{"compound": "zinc blende ZnS", "system": "pressurized to 10 GPa", "method": "PBEsol", "volume [Å³ per atom]": 17, "observed": "ZnS (F-43m) at ambient pressure: volume = 19.78 Å³/atom (diffraction)"}
{"compound": "thallium gallium phosphide (TlGa₄P₅)", "space_group": "I4̄, No. 82", "method": "r2SCAN+rVV10", "magnetic moment per atom [μB per atom]": 0.0}
{"compound": "GeSi₅", "space_group": "P31m, No. 157", "method": "PW91", "calculated minimum direct band gap [eV]": 0.746}
{"compound": "LiAgS₂O₈", "space_group": "P2₁/c, No. 14", "method": "r2SCAN, of the electrons alone, at long wavelengths", "refractive index": 2.145, "refractive index anisotropy (Δn)": 0.993}
{"compound": "sodium gallium nitride (Na₈Ga₂₆N₂₅)", "space_group": "P3m1, No. 156", "method": "r²SCAN", "ħω_p (largest principal component) [eV]": 2.97, "root mean square Fermi velocity [10⁵ m/s]": 6.71, "ρ0λ [10⁻¹⁶ Ω m²]": 62.5, "minimum ρλ over the transport axes [10⁻¹⁶ Ω m²]": 41.7, "charge-current spin polarization Pj (majority spin positive) [%]": 0.0}
{"compound": "Fe5Co3PtNi", "space_group": "Amm2", "system": "+1% biaxial strain in the (001) plane", "method": "PBEsol", "lattice parameter a [Å]": 3.587, "length of lattice vector b [Å]": 3.660, "c lattice constant [Å]": 17.31, "D_calc [g/cm^3]": 10.37, "mean nearest-neighbour distance [Å]": 2.463, "minimum first-shell distance around Fe [Å]": 2.432}
{"compound": "Zn₂SSe", "space_group": "P3m1, No. 156", "system": "(112̄0)-oriented surface, slab thickness = 3.9 Å", "method": "HSE06@PBE", "calculated band gap [eV]": 4.0}
{"compound": "potassium lithium fluoride (KLiF₂)", "space_group": "Pna2₁, No. 33", "method": "r²SCAN", "volume [Å³ per atom]": 14}